First-principles data

r2SCAN meta-GGA gives CaAuIn2 in No. 63 a pressure coefficient dω/dp of the highest optical phonon of 5.8 cm-1/GPa, a mode Grüneisen parameter γ(ω_max) of 2.08, a lowest mode Grüneisen constant from 50 cm-1 upwards of 1.5 and a B_0 of 64 GPa. r²SCAN+rVV10 predicts that KNiPS4 in P42/mnm has a pressure coefficient dω/dp of the highest optical phonon of 5.0 cm-1/GPa, a mode Grüneisen parameter γ(ω_max) of 0.15, a lowest mode Grüneisen constant from 50 cm-1 upwards of -0.21 and a B_0 of 19 GPa. r²SCAN+U gives pyrochlore Y2V2O7 a pressure coefficient dω/dp of the highest optical phonon of 5.0 cm-1/GPa, a mode Grüneisen parameter γ(ω_max) of 1.41, a lowest mode Grüneisen constant from 50 cm-1 upwards of 0.13 and a B_0 of 211 GPa. r2SCAN meta-GGA gives antiperovskite SrPt3P (remark: In frozen waves, with the same functional and other k-points, the mode nearest to the one at 10 cm⁻¹ lies at 11i, so that frequency is doubtful) a pressure coefficient dω/dp of the highest optical phonon of 5.0 cm-1/GPa, a mode Grüneisen parameter γ(ω_max) of 1.62, a lowest mode Grüneisen constant from 50 cm-1 upwards of -0.5 and a B_0 of 140 GPa. r2SCAN meta-GGA gives Sc6TaO12 in No. 148 a pressure coefficient dω/dp of the highest optical phonon of 7.2 cm-1/GPa, a mode Grüneisen parameter γ(ω_max) of 1.47 and a B_0 of 158 GPa. r2SCAN meta-GGA predicts that matlockite (lead chlorofluoride) in No. 129 has a pressure coefficient dω/dp of the highest optical phonon of 4.6 cm-1/GPa, a mode Grüneisen parameter γ(ω_max) of 0.85, a lowest mode Grüneisen constant from 50 cm-1 upwards of 0.85 and a B_0 of 54 GPa. r²SCAN+U predicts that Sr2MnSi2O7 melilite has a pressure coefficient dω/dp of the highest optical phonon of 8.3 cm-1/GPa, a mode Grüneisen parameter γ(ω_max) of 0.74, a lowest mode Grüneisen constant from 50 cm-1 upwards of 0.2 and a B_0 of 91 GPa. r2SCAN meta-GGA predicts that B20 cobalt monosilicide in No. 198 has a pressure coefficient dω/dp of the highest optical phonon of 3.0 cm-1/GPa, a mode Grüneisen parameter γ(ω_max) of 1.68, a lowest mode Grüneisen constant from 50 cm-1 upwards of 1.23 and a B_0 of 246 GPa. Experiment gives it a bulk modulus of 207 GPa. r2SCAN meta-GGA predicts that Ba3CrN3 in No. 176 has a pressure coefficient dω/dp of the highest optical phonon of 2.3 cm-1/GPa, a mode Grüneisen parameter γ(ω_max) of 0.08, a lowest mode Grüneisen constant from 50 cm-1 upwards of -0.05 and a B_0 of 28 GPa. r²SCAN+rVV10 predicts that gamma-indium monoselenide in No. 160 has a pressure coefficient dω/dp of the highest optical phonon of 4.7 cm-1/GPa, a mode Grüneisen parameter γ(ω_max) of 0.52, a lowest mode Grüneisen constant from 50 cm-1 upwards of 0.32 and a B_0 of 25 GPa. Experiment gives it a bulk modulus of 24 GPa (3-layer polytype, single crystal, single-crystal X-ray diffraction under pressure).